Simulation summary

## cubic Ag1 Cd1 Ti6 (Pm$\bar{3}$)
r2SCAN results
cell volume per atom: 17.2 Å³ per atom

## cubic F6 Ni1 Zr1 (Fm$\bar{3}$m)
r2SCAN+U results
formation enthalpy: -3.38 eV per atom

## monoclinic Al2 Ge1 O7 Si1 (Cm), (010)-oriented surface, film thickness 3.9 Å
HSE06@PBE results
valence band maximum below the vacuum level: 7.09 eV

## TiMoN2 (P-3m1), (10-10) surface, 7.4 Å film
PBEsol results
mean distance to the closest neighbouring atom: 2.069 angstrom
film thickness (nucleus to nucleus): 6.122 angstrom
closest atom–atom distance: 1.985 angstrom

## tetragonal Ga2 Pd2 Sr1 (I4/mmm)
r2SCAN results
magnetic moment per atom: 0.00 Bohr magnetons per atom

## beta-CsCl
PW91 results
conduction-band effective mass: 0.41 m_0

## monoclinic ordered P$_2$Se$_{2.5}$S$_{0.5}$ (Cm)
PBE+D3(BJ) results
average distance between Se and its 3 nearest neighbours: 2.495 angstrom
average distance between S and its 3 nearest neighbours: 2.376 angstrom

## Sc2MgGe2 (P4/mbm)
PBEsol results
cell volume per atom: 18.9 Å³ per atom

## monoclinic O4 Ta1 Y1 (P2$_1$)
PBEsol results
orientationally averaged effective hole mass (harmonic average): 1.849 m_0
G$_{Hill}$: 87.04 GPa
E$_{Hill}$: 222.3 GPa
highest phonon frequency at q = 0 for the cell used in the calculation: 782.3 cm⁻¹
lab value: O4 Ta1 Y1 (P2/c): Young's modulus = 182 GPa (film, nanoindentation)

## tetragonal Be1 Ca2 N2 (I4/mmm)
PET-OMat-S (machine-learned potential) results
cell volume per atom: 14.7 Å³ per atom

## hexagonal Nb1 Sb5 U3 (P6$_3$/mcm)
PBEsol results
formation enthalpy: -0.26 eV per atom

## rhombohedral Hf1 Ni2 Sn2 Zr1 (R3m)
PET-OMat-S (machine-learned potential) results
single-crystal elastic constant C44: 81.23 GPa